Simulation summary

Nb2C (P-3m1) was studied in GGA-PBEsol, where its elastic shear modulus equals 66 GPa and its Young's modulus (Y) equals 182 GPa.
Tl5Ag4Te4 (I4/m) was studied in r2SCAN+rVV10, where its elastic shear modulus equals 12 GPa and its Young's modulus (Y) equals 31 GPa.
Ruddlesden-Popper K3Mn2F7 was studied in r2SCAN+U, where its elastic shear modulus equals 24.9 GPa, its Young's modulus (Y) equals 64.9 GPa, its Poisson's ratio equals 0.30, its mass per unit volume equals 3.17 g/cm3, its bulk modulus of elasticity equals 54.9 GPa and its universal anisotropy index A^U equals 0.47.
Li3TbTe3 (R-3) was studied in r2SCAN+rVV10, where its elastic shear modulus equals 19 GPa and its Young's modulus (Y) equals 47 GPa.
Within r²SCAN, La8SnBi5 (I-4) is found to have an elastic shear modulus of 26 GPa and a Young's modulus (Y) of 66 GPa.
Within r2SCAN+rVV10, CsEuCl3 (Pm-3m) is found to have an elastic shear modulus of 13.0 GPa, a Young's modulus (Y) of 33.4 GPa, a Poisson's ratio of 0.28, a mass per unit volume of 3.74 g/cm3, a bulk modulus of elasticity of 25.7 GPa and a universal anisotropy index A^U of 2.8.
Sr4NF5 (Immm) was studied in r²SCAN, where its elastic shear modulus equals 31.3 GPa, its Young's modulus (Y) equals 80.1 GPa, its Poisson's ratio equals 0.28, its mass per unit volume equals 4.17 g/cm3, its bulk modulus of elasticity equals 60.8 GPa and its universal anisotropy index A^U equals 0.50.
Within r²SCAN, LaIr3AuB (P6/mmm) is found to have an elastic shear modulus of 74.5 GPa, a Young's modulus (Y) of 199 GPa, a Poisson's ratio of 0.33, a mass per unit volume of 15.5 g/cm3, a bulk modulus of elasticity of 201 GPa and a universal anisotropy index A^U of 0.13.
Within r²SCAN, Sr2FeH6 (Fm-3m) is found to have an elastic shear modulus of 37 GPa and a Young's modulus (Y) of 92 GPa.
Ba4Bi2S (I4/mmm) was studied in r2SCAN+rVV10, where its elastic shear modulus equals 14.7 GPa, its Young's modulus (Y) equals 37.9 GPa, its Poisson's ratio equals 0.29, its mass per unit volume equals 5.36 g/cm3, its bulk modulus of elasticity equals 30.0 GPa and its universal anisotropy index A^U equals 2.2.
Within r²SCAN, Ca2PdGa3 (Cm) is found to have an elastic shear modulus of 34.4 GPa, a Young's modulus (Y) of 87.5 GPa, a Poisson's ratio of 0.27, a mass per unit volume of 5.30 g/cm3, a bulk modulus of elasticity of 63.0 GPa and a universal anisotropy index A^U of 0.48.
Ca2Al2Ge3 (C2/m) was studied in r²SCAN, where its elastic shear modulus equals 34.4 GPa, its Young's modulus (Y) equals 85.6 GPa, its Poisson's ratio equals 0.25, its mass per unit volume equals 3.68 g/cm3, its bulk modulus of elasticity equals 55.7 GPa and its universal anisotropy index A^U equals 0.35.
Within r2SCAN+rVV10, TlPrTe2 (R-3m) is found to have an elastic shear modulus of 20.0 GPa, a Young's modulus (Y) of 50.1 GPa, a Poisson's ratio of 0.25, a mass per unit volume of 6.86 g/cm3, a bulk modulus of elasticity of 33.6 GPa and a universal anisotropy index A^U of 1.7. Measurements on it find a density of 6.76 g/cm³ (α-NaFeO2 type, X-ray density).
Within r²SCAN, TiMo2P (I-42m) is found to have an elastic shear modulus of 76 GPa and a Young's modulus (Y) of 205 GPa.
VO2 (Pca2_1) was studied in r2SCAN+U, where its elastic shear modulus equals 104 GPa, its Young's modulus (Y) equals 271 GPa, its Poisson's ratio equals 0.31, its mass per unit volume equals 4.69 g/cm3, its bulk modulus of elasticity equals 233 GPa and its universal anisotropy index A^U equals 0.31. As measured, VO2 (P21/c) has a density of 4.65 g/cm³ (specific gravity). As measured, VO2 (monoclinic M1, P21/c) has a bulk modulus of 194 GPa (single crystal, 300 K, single-crystal XRD equation of state).
Within r²SCAN, Ti10CoSnSb4 (I422) is found to have an elastic shear modulus of 67.9 GPa, a Young's modulus (Y) of 173 GPa, a Poisson's ratio of 0.27, a mass per unit volume of 6.63 g/cm3, a bulk modulus of elasticity of 125 GPa and a universal anisotropy index A^U of 0.28.
Within r²SCAN, Pd6Ag5Bi (Immm) is found to have an elastic shear modulus of 37.2 GPa, a Young's modulus (Y) of 102 GPa, a Poisson's ratio of 0.37, a mass per unit volume of 11.5 g/cm3, a bulk modulus of elasticity of 131 GPa and a universal anisotropy index A^U of 2.5.
C11H15ClN4 (P21) was studied in r2SCAN+rVV10, where its elastic shear modulus equals 4.2 GPa, its Young's modulus (Y) equals 11.5 GPa, its Poisson's ratio equals 0.35, its mass per unit volume equals 1.35 g/cm3, its bulk modulus of elasticity equals 12.9 GPa and its universal anisotropy index A^U equals 0.87.
Within r²SCAN, BaMg2AuGe (I4mm) is found to have an elastic shear modulus of 29.0 GPa, a Young's modulus (Y) of 73.2 GPa, a Poisson's ratio of 0.26, a mass per unit volume of 6.08 g/cm3, a bulk modulus of elasticity of 51.6 GPa and a universal anisotropy index A^U of 0.28.
Within r²SCAN, Ti2AgAu (P4mm) is found to have an elastic shear modulus of 62.1 GPa, a Young's modulus (Y) of 163 GPa, a Poisson's ratio of 0.31, a mass per unit volume of 9.89 g/cm3, a bulk modulus of elasticity of 142 GPa and a universal anisotropy index A^U of 1.5.
Within r2SCAN+rVV10, In2Ga4O9 (P-3c1) is found to have an elastic shear modulus of 86 GPa and a Young's modulus (Y) of 227 GPa.
Within r2SCAN+rVV10, 1T-SnSe2 is found to have an elastic shear modulus of 20 GPa and a Young's modulus (Y) of 49 GPa.
Sr2Pt2Cd (Immm) was studied in r²SCAN, where its elastic shear modulus equals 28.2 GPa, its Young's modulus (Y) equals 74.5 GPa, its Poisson's ratio equals 0.32, its mass per unit volume equals 9.04 g/cm3, its bulk modulus of elasticity equals 67.5 GPa and its universal anisotropy index A^U equals 0.31.
Within r²SCAN, Zr2CdAl (P4/mmm) is found to have an elastic shear modulus of 38 GPa and a Young's modulus (Y) of 101 GPa.